DFT results

Zr2NbAu (space group P4/mmm) was studied in LDA (remark: without LO-TO splitting), where its top zone-centre optical mode equals 211 1/cm.
Within r²SCAN+U+rVV10, Cs3Mo2Cl9 (space group P63/mmc) (remark: without LO-TO splitting) is found to have a top zone-centre optical mode of 340 1/cm.
tetragonal ordered Sn0.125Si0.875 (space group No. 115) (at the lattice parameters of GeSi7) was studied in PBEsol (remark: without LO-TO splitting), where its top zone-centre optical mode equals 516 1/cm.
Within HSE06, ZrIrZnIn (space group F-43m) (remark: without LO-TO splitting) is found to have a top zone-centre optical mode of 200 1/cm.
orthorhombic Zr2Zn3Ga (space group No. 25) was studied in MACE-MPA-0 (machine-learned potential) (remark: without LO-TO splitting), where its top zone-centre optical mode equals 242 1/cm.
monoclinic CuScS2 (space group No. 12) was studied in r2SCAN (remark: without LO-TO splitting), where its top zone-centre optical mode equals 355 1/cm.
LaN (space group P63/mmc) was studied in PBEsol (remark: without LO-TO splitting), where its top zone-centre optical mode equals 316 1/cm.
tetragonal CaFe2Al3 (space group No. 123) (+2.25% shear deformation between [110] and [001]) was studied in r2SCAN (remark: without LO-TO splitting), where its top zone-centre optical mode equals 365 1/cm.
Within PBEsol, orthorhombic SrScAgSe3 (space group No. 63) (remark: without LO-TO splitting) is found to have a top zone-centre optical mode of 232 1/cm.
Within PET-OMat-S (machine-learned potential), SrGa3 (space group R-3m) (remark: without LO-TO splitting) is found to have a top zone-centre optical mode of 168 1/cm.
Within MACE-MPA-0 (machine-learned potential), trigonal Zr2TaSiC4 (space group No. 156) ((11-20) biaxial strain, ε = +1.5%) (remark: without LO-TO splitting) is found to have a top zone-centre optical mode of 633 1/cm.
tetragonal Ag2NiSn (space group No. 129) was studied in HSE06 (remark: doubtful: it relaxed to a cell whose proportions differ from the given one's by over 8%; without LO-TO splitting), where its top zone-centre optical mode equals 197 1/cm.
As measured, Ga2O3 (β, C2/m) has a highest zone-centre phonon of 766.7 cm⁻¹ (298 K, Ag(10), highest Raman-active mode). Within PBEsol, orthorhombic Ga2O3 (space group No. 62) (remark: without LO-TO splitting) is found to have a top zone-centre optical mode of 771 1/cm.
tetragonal Mo2Al3 (space group No. 83) was studied in HSE06 (remark: without LO-TO splitting), where its top zone-centre optical mode equals 445 1/cm.
Within LDA, rhombohedral Ga2Al2P3Sb (space group No. 160) (remark: without LO-TO splitting) is found to have a top zone-centre optical mode of 444 1/cm.
trigonal CaSnRuO6 (space group No. 163) was studied in r2SCAN (remark: without LO-TO splitting), where its top zone-centre optical mode equals 686 1/cm.
In the lab, unstrained BaBiO3 (breathing-distorted perovskite, C2/m) shows a highest zone-centre phonon of 565 cm⁻¹ (Raman scattering). monoclinic BaBiO3 (space group No. 12) ((001) biaxial strain, ε = -1%) was studied in SevenNet-l3i5 (machine-learned potential) (remark: without LO-TO splitting), where its top zone-centre optical mode equals 471 1/cm.
orthorhombic MgAl4S7 (space group No. 31) was studied in r2SCAN (remark: without LO-TO splitting), where its top zone-centre optical mode equals 533 1/cm.
Within MACE-MPA-0 (machine-learned potential), orthorhombic Ta4Pd (space group No. 69) (remark: without LO-TO splitting) is found to have a top zone-centre optical mode of 140 1/cm.
BaMn2O4(O2)2 (space group Fddd) was studied in r2SCAN (remark: without LO-TO splitting), where its top zone-centre optical mode equals 1142 1/cm.
elpasolite Rb2KYF6 (space group No. 225) was studied in r2SCAN (remark: has imaginary modes; without LO-TO splitting), where its top zone-centre optical mode equals 506 1/cm.
Al4NPAs2 (space group P-42m) was studied in GFN1-xTB (tight binding) (remark: without LO-TO splitting), where its top zone-centre optical mode equals 404 1/cm.
orthorhombic Zr3NbMn4 (space group No. 47) was studied in MACE-MPA-0 (machine-learned potential) (remark: without LO-TO splitting), where its top zone-centre optical mode equals 200 1/cm.
Within HISS, tetragonal WRu2Ni (space group No. 139) (remark: doubtful: it relaxed to a cell whose proportions differ from the given one's by over 8%; without LO-TO splitting) is found to have a top zone-centre optical mode of 251 1/cm.
cubic LaCu5 (space group No. 216) was studied in PET-MAD-S 1.6 (machine-learned potential) (remark: without LO-TO splitting), where its top zone-centre optical mode equals 261 1/cm.
Within r2SCAN, monoclinic BaGd2Si3O10 (space group No. 11) (remark: without LO-TO splitting) is found to have a top zone-centre optical mode of 1052 1/cm.
trigonal Sr3Nb2MoO9 (space group No. 164) was studied in r²SCAN+U (remark: has imaginary modes; without LO-TO splitting), where its top zone-centre optical mode equals 796 1/cm.
Mg2Ga3 (space group R-3m) was studied in PBEsol (remark: without LO-TO splitting), where its top zone-centre optical mode equals 266 1/cm.
XeF4 (space group P21/c) was studied in r²SCAN+rVV10 (remark: without LO-TO splitting), where its top zone-centre optical mode equals 550 1/cm.
monoclinic BaMg2Si2O7 (space group No. 15) ((001) biaxial strain, ε = +1.5%) was studied in r2SCAN (remark: without LO-TO splitting), where its top zone-centre optical mode equals 1040 1/cm.
Within PET-OMat-S+D3(BJ) (machine-learned potential), rhombohedral AgAlTe2 (space group No. 166) (remark: without LO-TO splitting) is found to have a top zone-centre optical mode of 322 1/cm.
hexagonal PuSi2 (space group No. 191) was studied in LDA (remark: not the ground state; without LO-TO splitting), where its top zone-centre optical mode equals 458 1/cm.